Computed values

When Fe2PrLaO6 [Pmc2_1] is calculated with r2SCAN+U (remark: 4f moments left out), the net moment is 0.00 μB per atom.
We ran r²SCAN on Ti2ZrBa3O9 [Pmm2] (+3.6% biaxial strain in the (001) plane, other dimensions held) and found that its mean electron mass is 0.88 electron masses.
We ran r²SCAN on BiMn3Te2 [R-3m] and found that its volume is 24.4 Å³ per atom.
We ran GGA-PBEsol on δ-TiH2 [Fm-3m] (+1% biaxial strain in the (001) plane) and found that its volume is 6.9 Å³ per atom. Measurements on unstrained TiH2 (Fm-3m) find a volume of 7.42 Å³/atom (diffraction).
When Ni3Te2 [P21/m] is calculated with r2SCAN+rVV10 (remark: the magnetic order is undecided), the net moment is 0.06 μB per atom.
We ran r²SCAN on AlLiNa2F6 [Ibca] and found that its electronic permittivity is 1.82.
When Mn4MgBaAs4 [I-4m2] is calculated with r²SCAN, the density is 5.01 g/cm³ and the cohesive energy is 3.59 eV/atom.
We ran r2SCAN+rVV10 on Rb2SiSb2 [Ibam] and found that its volume is 38.4 Å³ per atom.
When ZrNa2Br6 [P-31m] is calculated with rev-vdW-DF2, the volume is 30.8 Å³ per atom.
When PdPtAl2 [Fm-3m] is calculated with r²SCAN, the density is 10.33 g/cm³, the energy above competing phases is 59 meV/atom, the cohesive energy is 5.22 eV/atom and the states at Fermi level is 0.30 per eV per atom.
We ran GGA-PBE on KCsBr2 [R-3m] and found that its lattice constant a is 4.970 Å, its lattice constant c is 24.57 Å, its density is 3.145 g/cm³, its mean distance to the nearest neighbour is 3.470 Å and its shortest distance between two atoms is 3.412 Å.
When a N(C) center (site 2 of 2) in 4H-silicon carbide [P6_3mc] (1 in 16) is calculated with GGA-PBEsol, the calculated widest gap near the Fermi level is 1.363 eV and the calculated gap between filled and empty levels is 0.000 eV. Experiment gives undoped SiC (4H, P63mc) a band gap of 3.26 eV (indirect).